At the the Bethe-Salpeter equation (on r²SCAN's bands) level, NH4NO2 (space group Imm2) shows a BSE binding energy of the lowest singlet exciton of 4.600 eV, a first bright exciton energy above S1 of 3238 meV, a total oscillator strength density of the lowest-lying bright exciton of 0.14 per nm³, a lowest bright exciton oscillator strength for optimally polarised light of 0.4 per nm³ and a singlet-triplet splitting of the lowest excitons of 1112.4 meV.
At the r²SCAN, from the elastic constants level, Y2O3 (yttrium oxide) (space group R-3c) shows a polycrystalline longitudinal sound velocity of 6.78 km/s, a polycrystalline shear wave velocity vs of 3.60 km/s and a θD from the elastic constants Cij of 489 K. Measurements on Y2O3 (Ia-3) find a longitudinal speed of sound of 6.931 km/s (polycrystal, 99.7% dense, ultrasonic), a transverse speed of sound of 3.712 km/s (polycrystal, 99.7% dense, ultrasonic) and a Debye temperature of 460 K (approximate).
According to PBEsol, quasi-harmonic to first order, DyCu4In (space group F-43m) has a PBEsol coefficient of linear thermal expansion (CLTE) at 300 K, averaged over the three axes of 14.5 ×10⁻⁶ K⁻¹, a linear thermal expansivity α averaged from 300 K to 1000 K using the PBEsol functional of 15.0 ×10⁻⁶ K⁻¹, a thermodynamic Gruneisen parameter γth from PBEsol at T = 300 K of 1.96 and a thermal pressure coefficient αK_T at 300 K (PBEsol) of 5.18 MPa/K.
At the HSE06@PBE level, Li2HfMoO6 (space group R-3) shows a calculated lowest direct bandgap of 4.266 eV.
At the GGA-PBEsol level, TiHfCAs (space group P4/mmm) shows a lowest optical-branch frequency at the BZ center (negative for an imaginary mode) of -146.4 cm⁻¹.
At the r²SCAN level, BeB2N2 (space group P3m1) shows an E_f of -0.65 eV/atom.
According to r²SCAN+rVV10, BaH2 (barium hydride) (space group P4/nmm) has a ρ of 4.19 g/cc, a formation energy with respect to competing phases of 24 meV per atom and a cohesive energy per atom of 2.94 eV/atom. Experiment gives BaH2 (Pnma) a density of 4.21 g/cm³ (298 K).
At the r²SCAN+D4 level, Hg(OH)F (mercury(II) hydroxide fluoride) (space group P212121) shows a ρ of 7.80 g/cc and a formation energy with respect to competing phases of -22 meV per atom.